Computed values

[SG4] La5YSc2O12 (P1): average volume per atom = 15.7 Å³/atom
[GGA-PBEsol] CdZnSeTe (P3m1, No. 156): average volume per atom = 28.0 Å³/atom
[SevenNet-l3i5 (machine-learned potential)] AgCuGa2SeSTe2 (P1): average volume per atom = 26.0 Å³/atom
[HSE06+D3(BJ)] C10H2I2O2S2 (P2_1/c, No. 14), external pressure of 4.5 GPa: average volume per atom = 13.2 Å³/atom [experiment: C10H2I2O2S2 (P21/c) at ambient pressure: volume = 16.37 Å³/atom (93 K, diffraction)]
[r2SCAN+D3(BJ)] monoclinic InSe (C2/m): average volume per atom = 26.9 Å³/atom
[mBEEF] MoFe2InN (P4/mmm, No. 123): average volume per atom = 12.7 Å³/atom
[r2SCAN meta-GGA] RbBi3O4I2 (Amm2): average volume per atom = 23.9 Å³/atom
[PET-MAD-S 1.6+D3(BJ) (machine-learned potential)] hafnium nitride bromide (HfNBr) (Pmmn, No. 59): average volume per atom = 21.1 Å³/atom [experiment: volume = 21.12 Å³/atom (diffraction)]
[EAM (force field)] TiCo5 (F-43m, No. 216), +0.75% biaxial strain parallel to (001): average volume per atom = 12.5 Å³/atom
[r2SCAN meta-GGA] YPaO4 (I4_1/amd, No. 141): average volume per atom = 12.9 Å³/atom
[GGA-PBEsol] WRuNi2 (Cmmm, No. 65): average volume per atom = 12.4 Å³/atom
[r2SCAN+rVV10] HgCd6Te7 (R3, No. 146): average volume per atom = 34.6 Å³/atom
[r2SCAN meta-GGA] NaAm3TaO6 (R-3c, No. 167): average volume per atom = 14.1 Å³/atom
[r2SCAN meta-GGA] BeCdPb2As4 (I-4, No. 82), -2.4% axial strain in the [110] direction: average volume per atom = 26.2 Å³/atom
[r2SCAN meta-GGA] ScIr2In (Fm-3m): average volume per atom = 16.6 Å³/atom
[r2SCAN meta-GGA] Ge2HfTiO6 (R3m, No. 160): average volume per atom = 13.1 Å³/atom
[MACE-MPA-0 (machine-learned potential)] Cs3AgBr2 (I4/mmm, No. 139): average volume per atom = 52.8 Å³/atom
[r2SCAN meta-GGA] Pd5Ga2Sn (I4/mcm): average volume per atom = 15.6 Å³/atom
[r2SCAN+U] TaMoO4 (Cmmm, No. 65): average volume per atom = 12.0 Å³/atom
[r2SCAN meta-GGA] MgMn4S6 (P-1, No. 2): average volume per atom = 17.9 Å³/atom
[PBEsol+D3(BJ)] Cd3ZnS4 (P-43m, No. 215): average volume per atom = 22.5 Å³/atom
[r2SCAN meta-GGA] ZrFeCo (Imma, No. 74): average volume per atom = 14.4 Å³/atom
[DFT-LDA] MgCdZnTe3 (R3m, No. 160): average volume per atom = 31.5 Å³/atom
[r2SCAN meta-GGA] ScTiRu2 (P4/mmm, No. 123): average volume per atom = 15.2 Å³/atom